| Crystal | Space group | Case | Theory | Remark | Result | measured |
|---|---|---|---|---|---|---|
| GeMg₂Rh₅ | #55 | - | r2SCAN | - | imaginary part of the dielectric constant due to interband transitions at 0.5 eV 152; imaginary part of the dielectric constant due to interband transitions at 0.75 eV 95; imaginary part of the dielectric constant due to interband transitions at 1 eV 55; imaginary part of the dielectric constant due to interband transitions at 1.25 eV 36; imaginary part of the dielectric constant due to interband transitions at 1.5 eV 30; imaginary part of the dielectric constant due to interband transitions at 2 eV 21 | - |
| BiBr₅CuNa | #15 | - | r2SCAN+rVV10 | - | mean Bader basin volume V_Bader of Na 11.3 Å3; mean Bader basin volume V_Bader of Bi 22.4 Å3; mean Bader basin volume V_Bader of Cu 15.6 Å3; mean Bader basin volume V_Bader of Br 39.1 Å3 | - |
| Br₅ILi | #2 | - | r2SCAN+rVV10 | - | electric field gradient (EFG) Vzz at iodine nuclei -145 ×10²¹ V/m²; iodine electric field gradient (EFG) asymmetry parameter 0.17; unsigned quadrupole coupling constant (QCC) of I 2420 MHz; position of the highest-frequency peak in the iodine NQR spectrum 722 MHz | - |
| BiIn | #64 | - | r2SCAN+rVV10 | - | cell volume per atom 28.9 A^3/atom | BiIn (P4/nmm): volume = 29.88 Å³/atom (diffraction) |
| CaCu₂Se₄Si | #121 | - | r2SCAN | - | ΔEf -0.80 eV per atom | - |
| Fe₂Ir₅Ni₃ | #12 | 193Ir Mössbauer effect | r2SCAN | - | mean isomer shift δ with respect to metallic iridium 0.67 mm/s | - |
| K2Hf2S5 | C2/c | - | r2SCAN+rVV10 | - | splitting of the top two valence bands 0.00 eV | - |
| CoF₆ScTl | #12 | - | r2SCAN+U | - | effective mass of holes in the b direction 4.5 m0 | - |
| hexagonal BaF₂ | - | at 4 gigapascals | HSE06 | - | conduction-band effective mass 0.57 m0 | - |
| Ge₂LaNiPd | #119 | - | r2SCAN | - | avg. Im ε_inter for λ from 800 to 2500 nm 21 | - |
| AgInSe₄Si | #82 | - | r2SCAN | - | ΔEf -0.53 eV per atom | - |
| CuGaPt₂ | #139 | (100) surface, 6.0 Å thick | LDA | doubtful: it includes the strain energy of another functional's geometry | surface energy per unit area 2.23 J/m2 | - |
| Mn₄O₇ | #2 | - | r2SCAN+U | - | ΔEf -1.90 eV per atom | - |
| Cu₂NiZr | #59 | - | r2SCAN | - | cell volume per atom 13.9 A^3/atom | - |
| BaF₄GeO | #57 | - | HSE06 | - | computed bandgap 6.28 eV | - |
| P63/mmc InSe(0001) on Pbcm PbO(100) | - | - | r2SCAN+rVV10 with HSE06 band edges | - | Ev(InSe) - Ev(PbO) -0.05 eV; Ec(InSe) - Ec(PbO) -1.83 eV | - |
| O₁₁SrTa₄ | #182 | - | r2SCAN | - | vibrational Helmholtz energy A_vib at 50 K 69 meV atom⁻¹; vibrational Helmholtz energy A_vib at 100 K 67 meV atom⁻¹; vibrational Helmholtz energy A_vib at 200 K 58 meV atom⁻¹; vibrational Helmholtz energy A_vib at 298 K 41 meV atom⁻¹; vibrational Helmholtz energy A_vib at 600 K -45 meV atom⁻¹; vibrational Helmholtz energy A_vib at 1000 K -215 meV atom⁻¹ | - |
| SnO on PdS2 | - | - | r2SCAN+rVV10 with HSE06 band edges | - | Ec(SnO) - Ec(PdS₂) 1.76 eV | - |
| B-O₅Ta₂ | - | Sb substituting for Ta (Sb_Ta) | r2SCAN with HSE06 band edges | - | unpaired-spin count for q = +1 1; unpaired-spin count for q = 0 0.00; unpaired-spin count for q = -2 0.00 | - |
| Co3Rh2Pd4 | Cm | - | r2SCAN | - | ρ 10.94 g/cm3; energy relative to competing phases 59 meV atom⁻¹; cohesive energy Ec 4.57 eV per atom; total DOS at the Fermi energy 0.77 per eV per atom | - |
| film of P4/nmm AgLaOS (102) on P4/nmm LaSF (001) | - | - | r2SCAN+rVV10 | - | work of separation 1.24 J/m2; minimum distance across the interface d_min 2.32 Å; interfacial dipole energy -0.864 eV | - |
| B₂LuRh₃ | #191 | - | r2SCAN | - | DOS(EF) 0.35 per eV per atom | - |
| alpha-Al₂O₃ | - | Zn–Cu defect pair (Zn_Al–Cuᵢ) | r2SCAN | Zn_Al–Cu_i(+2) can rearrange into a lower defect; Zn_Al–Cu_i can rearrange into a lower defect | (2+/+) charge transition level above the VBM 0.87 eV | - |
| BaBAsS4 | Pnma | - | r2SCAN+rVV10 | - | cv at 298 K 0.419 J/g·K | - |